Reported measurements

| formula | cell volume [Å³], experimental |
|---|---|
| CdF2 (fluorite, Fm-3m, Z = 4, 298 K) | 157.5 |
| MoB (B_g (MoB type), I41/amd, Z = 8) | 163.2 |
| K2NaGaF6 (Fm-3m, 40 atoms per cell, 293 K, powder XRD) | 563.1 |
| NaBe4SbO7 (swedenborgite, P63mc, 26 atoms per cell, X-ray powder diffraction) | 225.2 |
| HgCl (HgCl type, I4/mmm, 8 atoms per cell) | 217 |
| WC (hexagonal, P-6m2, 2 atoms per cell) | 20.39 |
| K2Hg3(SnS4)2 (Aea2, Z = 4, single crystal, single-crystal X-ray diffraction) | 1632 |
| LiGeBO4 (I-4, 14 atoms per cell, diffraction) | 139.8 |
| Zn3N2 (anti-bixbyite cubic, Ia-3, 80 atoms per cell, synchrotron powder X-ray diffraction) | 932.3 |
| NiAs3 (skutterudite, Im-3, 32 atoms per cell, 298 K) | 578 |
| Sb2O3 (Pccn, Z = 4, diffraction) | 332.3 |
| Mo6S6Br2 (R-3, hexagonal axes, 42 atoms per cell) | 818.3 |
| C6H7O3NS (Pca21, Z = 4, 120 K, diffraction) | 759.9 |
| NdB6 (CaB6 type, Pm-3m, 7 atoms per cell, single crystal, X-ray diffraction) | 70.39 |
| C12H14N4O5 (P-1, 70 atoms per cell, 150 K, diffraction) | 676.2 |
| CoS (B8, P63/mmc, 4 atoms per cell) | 51.15 |